Experimental results

TlClO4 (H0_5 type, cubic, F-43m, Z = 4, 553 K) | experimental | cell volume V 451 Å³
C10H10V (P21/c, 42 atoms per cell, 108 K, diffraction) | experimental | cell volume V 415 Å³
Ba2Bi3 (Immm, 10 atoms per cell, 293 K, diffraction) | experimental | cell volume V 384 Å³
In4CdI6 (Tl4HgBr6 type, P4/mnc, Z = 2) | experimental | cell volume V 801 Å³
BaB2O4 (R3c, hexagonal axes, Z = 18, 163 K, diffraction) | experimental | cell volume V 1720 Å³
LaFeAsO (ZrCuSiAs-type tetragonal, P4/nmm, Z = 2, powder X-ray diffraction) | experimental | cell volume V 142 Å³
BiOBr (PbFCl type, P4/nmm, 6 atoms per cell) | experimental | cell volume V 124 Å³
C6H4CoO3 (P-1, Z = 2, 150 K, diffraction) | experimental | cell volume V 346 Å³
Rb2NaScF6 (Fm-3m, Z = 4, powder X-ray diffraction) | experimental | cell volume V 638 Å³
YbCoGa5 (HoCoGa5-type tetragonal, P4/mmm, 7 atoms per cell, single crystal) | experimental | cell volume V 118 Å³
Na3SbS4 (tetragonal, P-421c, 16 atoms per cell) | experimental | cell volume V 372 Å³
ZnCr2S4 (cubic normal spinel, Fd-3m, 56 atoms per cell, 17 K, synchrotron X-ray powder diffraction) | experimental | cell volume V 994 Å³
CsCN5H (P212121, Z = 8, 200 K, diffraction) | experimental | cell volume V 926 Å³
NdZn5 (P6/mmm, 6 atoms per cell, diffraction) | experimental | cell volume V 107 Å³
Ba2CrO4 (Pnma, Z = 4, powder diffraction) | experimental | cell volume V 472 Å³
HfBe5 (D2d, P6/mmm, 6 atoms per cell) | experimental | cell volume V 61 Å³
Zr(IO3)4 (P4/n, Z = 2, single crystal, X-ray diffraction) | experimental | cell volume V 526 Å³
Gd2CoGa8 (tetragonal Ho2CoGa8 type, P4/mmm, 11 atoms per cell, powder XRD) | experimental | cell volume V 202 Å³
CuAl2 (khatyrkite, I4/mcm, Z = 4, X-ray diffraction) | experimental | cell volume V 180 Å³
C4H3N5 (P21/c, Z = 4, 295 K, diffraction) | experimental | cell volume V 516 Å³
Gd (hcp, P63/mmc, 2 atoms per cell, 298 K) | experimental | cell volume V 66 Å³
Sc (hexagonal close packed, P63/mmc, 2 atoms per cell, 298 K, average of several determinations) | experimental | cell volume V 50 Å³
LiFePO4 (Pnma, 28 atoms per cell, diffraction) | experimental | cell volume V 292 Å³
In2Au3 (P-3m1, Z = 1, X-ray diffraction) | experimental | cell volume V 101 Å³